Simulation summary

compound & symmetry & system & theory & remark & result & observed \\
\hline
TlCuPu2Se4 & Cmcm & - & r²SCAN+rVV10 & - & average volume per atom 26.5 Å³/atom & - \\
AlInCu$_{2}$Te$_{4}$ & I$\bar{4}$2m, tetragonal & magnesium-on-aluminum substitution ($\mathrm{Mg_{Al}}$) & DFT-HSE06 & - & acceptor ionization energy (−/0) 0.05 eV; charge-state transition level (−/0) under the CBM 1.15 eV & - \\
Ga$_{5}$Fe$_{2}$Hf$_{4}$ & P2/m, monoclinic & - & DFT-r2SCAN & - & mean-field ordering temperature 496 K; Curie–Weiss θ 496 K; spin-wave bandwidth 654 meV & - \\
AlNbTa$_{2}$B$_{8}$ & P6/mmm, hexagonal & - & DFT-r2SCAN & - & wavelength at the reflectance minimum 460 nm; R at the reflectance dip 48 % & - \\
GaZnFrF$_{6}$ & Imma, orthorhombic & - & DFT-r2SCAN & - & enthalpy of formation -2.90 eV atom⁻¹ & - \\
Ni$_{4}$Y$_{2}$SbAs$_{3}$ & P$\bar{4}$m2, tetragonal & - & DFT-r2SCAN & - & absorption cross section per unit volume of a small sphere in water from 400 to 700 nm 17 μm²/μm³; absorption cross section per unit volume of a small sphere in water from 700 to 1350 nm 7.4 μm²/μm³ & - \\
Ca3Zn4 & Immm & (010) surface, 6.6 Å film & DFT-r2SCAN & doubtful & density of electronic states g(E) within roughly 0.2 eV on either side of the Fermi level 0.669 states/eV per atom & - \\
Sc5CAs2 & Pbam & - & DFT-r2SCAN & - & Drude plasma energy ħΩ_p 2.10 eV; root-mean-square Fermi velocity 2.25 ×10⁵ m/s; figure of merit ρ$_{0λ}$ 27.8 ×10⁻¹⁶ Ω m²; minimum plasma energy ħω_p 1.44 eV; largest principal plasma frequency 2.70 eV; ρ × λ (best axis) 17.9 ×10⁻¹⁶ Ω m² & - \\
BiSn$_{3}$Mg$_{6}$ & Cmc2$_{1}$, orthorhombic & - & DFT-r2SCAN & - & number of 6p electrons per bismuth atom in filled states 4.4; centre of gravity of the occupied Bi 6p states with respect to the Fermi energy -1.90 eV & - \\
CeB$_{4}$O$_{8}$H$_{2}$Cl & Cc, monoclinic & - & r²SCAN+U and HSE06 & - & elastic constant C$_{44}$ 26.8 GPa; elastic constant C$_{55}$ 25.1 GPa; elastic constant C$_{66}$ 77.0 GPa; elastic constant C$_{15}$ 4.2 GPa; elastic constant C$_{25}$ 0.6 GPa; elastic constant C$_{35}$ -2.6 GPa & - \\
Au$_{5}$Rb$_{4}$Fr & P4/mmm, tetragonal & - & DFT-r2SCAN & - & avg. Bader charge (Fr) 0.77 e; avg. Bader charge (Rb) 0.78 e; avg. Bader charge (Au) -0.78 e & - \\
BiBa$_{4}$Te$_{2}$Br & I4/mmm, tetragonal & - & DFT-PBEsol & doubtful & electron effective mass 0.34 mₑ & - \\
NaKS & Pnma, orthorhombic & terbium-on-sodium substitution ($\mathrm{Tb_{Na}}$), Δμ at the growth limit of lowest defect ΔH$_{f}$ & r²SCAN with HSE06 band edges & further charges may be stable & defect formation energy with E$_{F}$ halfway between the VBM and CBM -0.22 eV & - \\
GeO$_{2}$ & C2, monoclinic & - & DFT-r2SCAN & - & dominant Raman mode frequency 404 cm^-1; percentage of the total Raman spectral area in the strongest line 76; scattering efficiency of the strongest Raman line 240 ×10⁻⁹ per cm per sr; total Raman scattering efficiency 320 ×10⁻⁹ per cm per sr; Tr(ε$_{∞}$)/3 2.61 & GeO2 (P42/mnm): electronic permittivity 4.1 (in the basal plane) \\
NaMgUBr6 & P-31c & - & DFT-HSE06 & - & computed VBM–CBM gap 3.03 eV & - \\
Ba5Au2In & I4/mcm & - & DFT-r2SCAN & - & nearest-neighbour Au–Au distance 3.11 Å; nearest-neighbour Ba–Au distance 3.45 Å; nearest-neighbour Ba–In distance 3.79 Å & - \\
CoTbSi$_{3}$ & I4mm, tetragonal & - & DFT-r2SCAN & - & ħω_p,a 4.3 eV; c-axis plasma frequency 3.5 eV & - \\
Ti2WPd & Fm-3m & (110) surface & DFT-r2SCAN & - & work function 4.44 eV & - \\
trigonal Sc$_{2}$C (0001)/rhombohedral Bi$_{2}$Te$_{3}$ (0001) interface & - & - & r²SCAN+rVV10 & this method failed a lab check: work of separation & ideal work of separation (W$_{sep}$) 1.80 J m⁻² & - \\
K2NdSmS4 & P2/m & - & r²SCAN+rVV10 shifted to the HSE06 gap & - & refractive index at 589 nm normal to the ab plane 2.18; refractive index n$_{b}$ at 589 nm 2.33; index of refraction for a-polarized light (589 nm) 2.33 & - \\
CrMn2AuN & P4/mmm & - & DFT-r2SCAN & doubtful & C44 86.70 GPa; isotropic Poisson ratio (VRH) 0.253; longitudinal acoustic velocity (polycrystalline average) 5.221 km/s; polycrystalline shear wave velocity 3.001 km/s; θ$_{D}$ from elastic constants 421.0 K & - \\
tetragonal AgInS$_{2}$ (101)/tetragonal Sr$_{4}$As$_{2}$O (110) interface & - & - & r²SCAN+rVV10 & - & ideal work of separation (W$_{sep}$) 1.18 J m⁻²; closest atomic contact across the interface 2.58 Å; interfacial dipole energy 2.94 eV & - \\
P63/mmc Zr(0001) on P-3m1 La2O3(0001) & - & - & r²SCAN+rVV10 & this method failed a lab check: work of separation & ideal work of separation (W$_{sep}$) 1.65 J m⁻² & - \\
cubic FeRh (111)/rhombohedral GaGeTe (0001) interface & - & - & r²SCAN+rVV10 & - & closest atomic contact across the interface 2.75 Å; interfacial dipole energy 0.569 eV & - \\
Al$_{3}$As$_{2}$Sb & P3m1, trigonal & - & DFT (LDA) & - & electron effective mass 0.19 mₑ & - \\
Rh3In & P63/mmc & - & anisotropic Eliashberg theory in r²SCAN & - & anisotropic Eliashberg T$_{c}$ (r2SCAN, with any spin-orbit correction) 0.0 K & - \\
PtPd$_{2}$MgO$_{6}$ & Cmmm, orthorhombic & native oxygen interstitial ($\mathrm{O_{i}}$) & r²SCAN with HSE06 band edges & further charges may be stable & charge-state transition level (0/2+) under the CBM 0.48 eV & - \\
MnCs$_{2}$Se$_{2}$ & Ibam, orthorhombic & - & r²SCAN+rVV10 & - & highest spin moment in any atom-centred sphere 4.21 μ_B & - \\
SrRb$_{2}$Br$_{4}$ & Pbam, orthorhombic & - & r²SCAN+rVV10 & - & computed VBM–CBM gap 4.79 eV & - \\
AsOF & Pna2$_{1}$, orthorhombic & uniaxial [001] strain of +2% & r²SCAN+D3(BJ) & without LO-TO splitting & ω$_{max}$(Γ) 807 cm^-1 & - \\
NaPTeO$_{5}$ & P$\bar{1}$, triclinic & - & DFT-r2SCAN & - & electron effective mass 1.50 mₑ & - \\
AlZnAgPd & P$\bar{4}$3m, cubic & - & DFT-HSE06 & - & computed VBM–CBM gap 0.00 eV & - \\